As measured, Cd0.75Hg0.25Te (alloy, F-43m) has an optical gap of 1.15 eV (film, electrodeposited as x = 0.72, annealed at 300 C with Hg loss, optical absorption). At the GW (G0W0 from r2SCAN) level, ordered Cd<sub>0.75</sub>Hg<sub>0.25</sub>Te [Fmm2] (uniaxially strained by -0.75% along [110]) shows a calculated E<sub>g</sub>^dir of 1.117 eV.
According to r2SCAN-L, Al1 In2 N3 [I4/mmm] has a calculated E<sub>g</sub>^dir of 1.723 eV.
At the PBEsol level, Ca2 Nb1 O6 Sc1 [R-3] (at the lattice parameters of Sr<sub>2</sub>ScNbO<sub>6</sub>) shows a calculated E<sub>g</sub>^dir of 3.214 eV.
At the DD-RSH-CAM level, As1 B3 P1 Sb1 [Cm] shows a calculated E<sub>g</sub>^dir of 1.625 eV.
At the rev-vdW-DF2 level, In1 S3 Si1 [P-31m] shows a calculated E<sub>g</sub>^dir of 1.805 eV.
According to r2SCAN, ordered IrSnSe<sub>0.5</sub>S<sub>0.5</sub> [Pc] (biaxially strained by -1.2% in the (010) plane) has a calculated E<sub>g</sub>^dir of 1.031 eV.
According to HSE06, Cd1 Hg3 Te7 Zn3 [R3m] has a calculated E<sub>g</sub>^dir of 0.757 eV.
According to GW (G0W0 from r2SCAN), Al1 Ga6 N7 [I-4m2] has a calculated E<sub>g</sub>^dir of 3.268 eV.
In experiments on AgGaSe2 (I-42d) at ambient pressure, the band gap is 1.83 eV. According to revPBE0, chalcopyrite AgGaSe<sub>2</sub> (at a pressure of 1 GPa) has a calculated E<sub>g</sub>^dir of 2.169 eV.
According to HSE06, the (100) surface of LaSnSe [P4/nmm] (4.2 Å film) (remark: doubtful) has a calculated E<sub>g</sub>^dir of 0.900 eV.
Experiment gives unstrained SnS2 (P-3m1) a smallest direct gap of 2.88 eV (optical measurement). At the rev-vdW-DF2 level, 2H-SnS<sub>2</sub> [P-3m1] (+1.2% shear, axes [0001] and [11-20]) shows a calculated E<sub>g</sub>^dir of 1.499 eV.
At the HSE06 level, ordered AlP<sub>0.6</sub>As<sub>0.4</sub> [C2] shows a calculated E<sub>g</sub>^dir of 2.608 eV and a m<sub>h</sub>* (harmonic average over directions) of 0.311 m0.